Computed values

A native Br interstitial (Br(i)) in alpha-TiNBr (Δμ from equilibrium with the host's decomposition products) was studied in r2SCAN+rVV10 with HSE06 band edges, where its E_f(q = +1, E_F = E_VBM) equals 1.69 eV, its E_f(q = 0, E_F = E_VBM) equals 2.97 eV and its E_f(q = -1, E_F = E_VBM) equals 3.87 eV.
Within r²SCAN, MgNiGe (space group Pnma) is found to have a stiffness coefficient c11 of 172 GPa, a stiffness coefficient c12 of 40.3 GPa, a stiffness coefficient c13 of 75.5 GPa, a stiffness coefficient c22 of 209 GPa, a stiffness coefficient c23 of 87.3 GPa and a stiffness coefficient c33 of 184 GPa.
Within HSE06 with spin–orbit coupling, n-type carriers in Ca3AsP (space group P2_1/c, No. 14) is found to have a max. power factor/τ (T = 600 K) of 12 ×10¹⁰ W/(m K² s).
PtCuZn4 (space group C2/m) was studied in r²SCAN, where its average QTAIM atomic volume of Pt equals 19.8 Å^3, its average QTAIM atomic volume of Cu equals 12.7 Å^3 and its average QTAIM atomic volume of Zn equals 12.2 Å^3.
Within r2SCAN+rVV10 with HSE06 band edges, Fm-3m SrF2(111) on Pnma BaCO3(100) is found to have an E_v(SrF2) - E_v(BaCO3) of -2.40 eV and an E_c(SrF2) - E_c(BaCO3) of 0.409 eV.
Within r²SCAN, TiNi4Zn3 (space group Pmma, No. 51) is found to have a signed spin polarisation of the current (majority +, minority −) of 0.00 %, a lowest Drude plasma frequency in any crystal direction of 2.36 eV, a plasma frequency maximized over polarization directions of 4.05 eV, a bulk resistivity times mean free path, ρ_0λ of 16.5 10⁻¹⁶ Ω m², a minimum ρλ over the transport axes of 12.8 10⁻¹⁶ Ω m² and a resistivity scaling figure of merit ρ_0 × λ (worst axis) of 31.9 10⁻¹⁶ Ω m².
Within derived from a Pourbaix diagram (r2SCAN, with tabulated energies of ions and oxides), Ni4Sb3Te2 (space group P-6m2, No. 187) is found to have a worst-case Pourbaix instability ΔG_pbx normalised per nickel atom (pH = 14, E = −0.2 to 0.2 V) of 0.12 eV.
Within DFT-LDA, a (010) thin film of CaInBr3 (≈14 Å thick, In → Tl substitution at the outermost In sites) is found to have an EA of 3.03 eV.
Li2NbVS4 (space group P-6m2) was studied in r2SCAN with spin–orbit coupling, where its V orbital moment for magnetization along the c axis equals -0.015 Bohr magnetons and its m_orb(V) for M ∥ [120] equals -0.014 Bohr magnetons.
C49-TiSi2(131)/Si(111):As_Si, interface site (impurity sheet density 1.3×10¹⁴ cm⁻²) was studied in r²SCAN (remark: the reference site may not be converged; an idealized interface; this method failed its lab check), where its E_seg (from bulk Si) equals -1.20 eV, its E_seg (bulk C49-TiSi2 → interface) equals -1.28 eV and its partition energy, bulk C49-TiSi2 minus bulk Si equals 0.08 eV.
Within HSE, Sr3InBi3 (space group Pnma, No. 62) is found to have a computed minimum direct band gap of 0.12 eV and a computed band gap in the presence of spin-orbit coupling of 0.00 eV.
A random substitutional alloy of LaTi0.25Pd0.75O3 (space group Pnma, No. 62) was studied in r2SCAN+U, where its average nearest-neighbor distance d(Ti–O) equals 1.98 Å and its average nearest-neighbor distance d(Pd–O) equals 2.14 Å.
Within rVV10, ordered ZrS1.5Se0.5 (space group C2/m, No. 12) (remark: without LO-TO splitting) is found to have a highest Γ-point phonon frequency of 311 cm⁻¹.
C2/m Ni3Sn4(100) deposited on P6_3/mmc Cd(0001) was studied in r2SCAN+rVV10, where its shortest interfacial contact distance equals 2.57 Å.
Within r²SCAN, RhPtAl (space group Pnma, No. 62) is found to have a magnetization M of 0.08 Bohr magnetons per atom.
Ta7Nb5 (space group Cmmm, No. 65) was studied in r²SCAN, where its density of states at the Fermi energy equals 1.33 per eV per atom.